First-principles data

r²SCAN run on CaNb4O8 (Cm, No. 8) finished: shear modulus = 98.3 GPa, Young's modulus = 249 GPa, Poisson ratio = 0.27, density = 5.60 g/cm³, hydrostatic bulk modulus = 175 GPa, universal anisotropy index = 0.14
LDA run on LaCoGe (P4/nmm, No. 129) finished: density of states within about 0.2 eV of the Fermi level = 0.579 states/eV per atom, spin polarisation near the Fermi level = 21.54 %, largest spin moment on one atom = 0.490 μB
PET-OMat-S (machine-learned potential) run on Pb3CdSnS5 (R3m) finished: formation energy = -0.51 eV per atom
r2SCAN+rVV10 run on P41212 MgAs4(100) on F-43m ZnSe(110) finished: work of separation = 0.583 J/m², shortest distance across = 2.40 Å, interface dipole = -0.166 eV
r²SCAN run on Sc12C5S (C2/m, No. 12) finished: elastic constant (C11) = 203 GPa, elastic constant (C12) = 51.4 GPa, elastic constant (C13) = 23.6 GPa, elastic constant (C22) = 203 GPa, elastic constant (C23) = 23.7 GPa, elastic constant (C33) = 156 GPa
r2SCAN+rVV10 run on PtGe2Te2Se2 (C2/m, No. 12) finished: volume = 25.3 Å³ per atom
HSE06 run on C6H13Cl2Fe2NO11 (Cc) finished: computed band gap = 3.71 eV
HSE06 + SOC run on PbSe (P63mc, No. 186) finished: undoped conductivity over relaxation time (300 K) = 0.28 ×10¹⁸ per Ω m s, undoped conductivity over relaxation time (600 K) = 1.7 ×10¹⁸ per Ω m s, undoped conductivity over relaxation time (900 K) = 4.3 ×10¹⁸ per Ω m s
HSE06 + SOC run on 2H-WTe2 finished: undoped Seebeck coefficient with scattering by density of states (600 K) = 424 μV/K, undoped Seebeck coefficient with scattering by density of states (900 K) = 276 μV/K
Boltzmann equation in r2SCAN+U run on KCoMn2O6 (Cmcm, No. 63) (remark: without scattering by spins) finished: ratio of the lattice thermal conductivity in r2SCAN+U at 300 K in the best direction to that in the worst = 18.8, lattice thermal conductivity in r2SCAN+U at 300 K in the worst direction = 1.74 W/(m K), mean lattice thermal conductivity at 300 K by the Boltzmann equation in r2SCAN+U = 20.92 W/(m K)
GGA-PBEsol run on α-cristobalite GeO2 finished: lowest optical phonon at the zone centre (negative if imaginary) = 69.50 cm⁻¹
r2SCAN+rVV10 run on InS (P-6m2) finished: gap slope with pressure = -33.4 meV/GPa, computed gap slope with log volume = 0.93 eV, computed least direct gap slope with log volume = 0.93 eV, hydrostatic bulk modulus = 27.8 GPa
r²SCAN run on MnFe3Co4 (Im-3m, No. 229), Vac_Mn (q = 0) defect, Mn-rich regime (remark: ends as Co on Mn's site beside a vacancy of Co) finished: formation energy = 2.75 eV
r²SCAN run on MgZrAu6 (C2/m) finished: absorption of a small sphere in water (400 to 700 nm) = 15 μm²/μm³, absorption of a small sphere in water (700 to 1350 nm) = 3.9 μm²/μm³
r2SCAN+U run on triplite (Mn2(PO4)F) finished: hole mass (along b) = 1.6 m_e, hole mass (at 17° from the normal to the bc plane) = 13 m_e
r2SCAN+U run on ZnFeGeO4 (P4122, No. 91) finished: mean electron effective mass = 0.32 electron masses
r²SCAN run on ScZr2Ag6 (R-3m, No. 166) finished: quadrupole coupling size (Zr) = 22.4 MHz, highest NQR line (Zr) = 6.73 MHz, field gradient Vzz (Ag) = 7.82 ×10²¹ V/m², field gradient's asymmetry (Ag) = 0.31
r2SCAN+U shifted to the HSE06 gap run on MnSc3O7 (P21, No. 4) finished: refractive index at 589 nm (at 31° from c) = 2.48, refractive index at 589 nm (along b) = 2.80, refractive index at 589 nm (at 51° from a) = 3.58
HISS run on Nb8Mn3Fe5 (Pm-3m) finished: density of states within about 0.4 eV of the Fermi level = 0.430 states/eV per atom, spin polarisation near the Fermi level = 10.45 %, largest spin moment on one atom = 3.444 μB
r2SCAN+rVV10 run on K3ScNp2Te6 (C2/m) finished: electron mass (along b) = 0.56 m_e, electron mass (along a) = 0.64 m_e, electron mass (normal to the ab plane) = 1.0 m_e
r2SCAN+rVV10 run on C12H8FN3 (P-1, No. 2) finished: elastic constant (C11) = 24.9 GPa, elastic constant (C12) = 6.9 GPa, elastic constant (C13) = 8.9 GPa, elastic constant (C22) = 19.8 GPa, elastic constant (C23) = 4.2 GPa, elastic constant (C33) = 43.4 GPa
r²SCAN run on Y5NS5 (C2/m, No. 12) finished: mean Bader basin volume (Y) = 14.6 Å³, mean Bader basin volume (N) = 19.6 Å³, mean Bader basin volume (S) = 28.9 Å³
GGA-PBEsol run on TiNiGe (Pnma, No. 62), ε = +2% along [010], all other strain components zero (remark: without LO-TO splitting) finished: highest zone-center phonon frequency = 304 cm⁻¹
r2SCAN+rVV10 run on CsSnI4 (Cmcm, No. 63) finished: absorption of a small sphere in water (400 to 700 nm) = 7.3 μm²/μm³, absorption of a small sphere in water (700 to 1350 nm) = 6.3 μm²/μm³
r²SCAN run on NaNpPd2P2 (P-3m1, No. 164) finished: field gradient Vzz (Na) = -0.55 ×10²¹ V/m², field gradient's asymmetry (Na) = 0.00, quadrupole coupling size (Na) = 1.37 MHz, highest NQR line (Na) = 0.686 MHz
CHGNet 0.3.0 (machine-learned potential) run on (001) tetragonal CsO2 surface (I4/mmm, No. 139), film thickness 10.7 Å finished: surface energy = 0.11 J/m²
GGA-PBEsol run on hexagonal TaSi2, +2% [11-20] uniaxial strain finished: computed band gap = 0.00 eV [expt.: unstrained TaSi2 (P6422): band gap 0 eV (a metal, no gap)]
DD-RSH-CAM run on Ba3(BO3)P (P63/mmc, No. 194), Vac_O defect (remark: further charges may be stable) finished: transition level above valence band (+2/+1) = 0.63 eV, transition level below conduction band (+2/+1) = 2.25 eV, transition level above valence band (+1/0) = 1.31 eV, transition level below conduction band (+1/0) = 1.57 eV
r2SCAN+rVV10 run on C17H19IN2O (P-1, No. 2) finished: mean Bader charge (C) = 0.16 e, mean Bader charge (H) = 0.05 e, mean Bader charge (O) = -1.21 e, mean Bader charge (N) = -1.24 e, mean Bader charge (I) = 0.11 e
r2SCAN+rVV10 run on Cs3Tl2NpSe6 (C2/m) finished: magnetisation = 0.099 T, spin polarisation at Fermi level = 12 %
r²SCAN run on Y4GeAs2S (P2/m, No. 10) finished: mean Bader charge (Y) = 1.80 e, mean Bader charge (Ge) = -1.97 e, mean Bader charge (As) = -1.84 e, mean Bader charge (S) = -1.53 e
r²SCAN run on ordered Sn0.8Ge0.2Te (I4, No. 79) finished: mean electron effective mass = 0.17 electron masses